Simulation summary

Calculations on AlBP2 in No. 160 (at 2 GPa) with PBE0 yield a computed smallest direct gap of 3.187 eV.

With evGW0@r2SCAN, we obtain for ScGe2BiTe5 in No. 156 (-3% biaxial strain in the (0001) plane) a computed smallest direct gap of 0.846 eV.

Calculations on KSnAs in P63mc (+1% biaxial strain in the (10-10) plane) with HSE06@PBE yield a computed smallest direct gap of 0.665 eV.

Calculations on VNbHf2O8F2 in No. 8 (at 2 GPa) with r2SCANh yield a computed smallest direct gap of 4.369 eV.

In the lab, bulk PbSe0.5Te0.5 (alloy, Fm-3m) shows a band gap of 0.3 eV (300 K, optical gap). With HSE12, we obtain for the (101) surface of Pb2SeTe in P4/nmm (8.4 Å film) a computed smallest direct gap of 1.338 eV.

Calculations on H2CdF4 in C2/m with PBEsol yield a computed smallest direct gap of 4.328 eV.

With GW (G0W0@r2SCAN), we obtain for ZnHfN2 in P3m1 (at 5 GPa) a computed smallest direct gap of 3.726 eV.

Calculations on Zr2N2O in No. 12 (+3% biaxial strain in the (100) plane) with HSE06 yield a computed smallest direct gap of 2.917 eV.

Calculations on Hg2CdMgSe4 in No. 6 (on the lattice of MgCdHg2S4) with HSE06 (remark: doubtful: a control may not isolate what it is meant to, or may not be quite as described) yield a computed smallest direct gap of 1.485 eV.

With PBEsol, we obtain for ordered In0.5Ga0.5S in No. 31 (-2.4% uniaxial strain along [010]) (remark: doubtful: it relaxed to a cell whose proportions differ from the given one's by over 8%) a computed smallest direct gap of 1.767 eV.

Calculations on Na3FrI4 in No. 65 with HSE06 yield a computed smallest direct gap of 4.097 eV.

Calculations on CaGaAlSe2TeS in P1 with TPSSh yield a computed smallest direct gap of 2.857 eV.

Calculations on CdBaS2(001) surface in No. 62 (13.8 Å film) with HSE06 yield a computed smallest direct gap of 3.033 eV.

With HSE06, we obtain for LiSb3O4I2 in No. 38 a computed smallest direct gap of 2.703 eV.

With MS0, we obtain for Lu4PbBaO8 in No. 38 (-3% biaxial strain in the (001) plane) a computed smallest direct gap of 3.269 eV.

With HSE06, we obtain for In3AlP3Sb in No. 6 (+2.4% uniaxial strain along [100]) a computed smallest direct gap of 0.779 eV, an energy relative to the unstrained cell of 3.020 meV/atom and a uniaxial stress, positive in tension of 1.578 GPa.

Calculations on Sn2PtHfS8 in No. 12 with DD-r2SCANH yield a computed smallest direct gap of 1.821 eV.

Calculations on NaSbO2 in No. 15 with B1WC yield a computed smallest direct gap of 2.259 eV.

Calculations on Sc2InAl2N5 in C2/m (+1% biaxial strain in the (001) plane) with r2SCAN+D3(BJ)-ATM yield a computed smallest direct gap of 2.393 eV.

As measured, bulk SnS (orthorhombic puckered-layer (Pmcn), Pnma) has a smallest direct gap of 1.28 eV (300 K, polarized reflection/transmission). Calculations on SnS(001) surface in No. 129 (17.2 Å film) with optB86b-vdW yield a computed smallest direct gap of 0.797 eV.

When CsH (Fm-3m) is measured, the band gap is 4.4 eV (at zero pressure). With PBEsol, we obtain for CsH in No. 194 a computed smallest direct gap of 1.879 eV.

Calculations on CaSiF6 in R-3 with DD-RSH-CAM yield a computed smallest direct gap of 15.37 eV.

With r2SCAN+D3(BJ), we obtain for TiNaKF6 in No. 149 (+3% biaxial strain in the (10-10) plane) a computed smallest direct gap of 5.631 eV.

When CaCl2 (Pnnm) is measured, the band gap is 10.5 eV (single crystal, XPS and quantum yield). Calculations on CaCl2 in No. 166 with M05 yield a computed smallest direct gap of 7.784 eV.

With HSE06, we obtain for Sn3HfS6Se2 in No. 166 a computed smallest direct gap of 1.448 eV.

Calculations on the (100) surface of NaAg2AsO4 in I-42m (9.9 Å film) with HSE06 yield a computed smallest direct gap of 2.262 eV.

Experimentally, Cu2GeS3 (Cc) has a band gap of 1.59 eV (exciton photoluminescence). With HSE06, we obtain for Cu2GeS3 in No. 44 (remark: doubtful) a computed smallest direct gap of 0.607 eV.

With PBEsol, we obtain for ZrPbO3 in No. 55 (+1% biaxial strain in the (001) plane) a computed smallest direct gap of 2.639 eV.

Calculations on CuKS in No. 194 with HSE06 yield a computed smallest direct gap of 1.640 eV.

With mTASK, we obtain for Hf3PtS3Se5 in P3m1 (+2% biaxial strain in the (0001) plane, other dimensions held) a computed smallest direct gap of 1.696 eV.

With HSE06, we obtain for InAg2F5 in No. 63 (-0.5% biaxial strain in the (010) plane) a computed smallest direct gap of 3.058 eV.

Calculations on C4H5N2O3P in P21/c (at 3 GPa) with HSE06+D3(BJ) yield a computed smallest direct gap of 3.862 eV.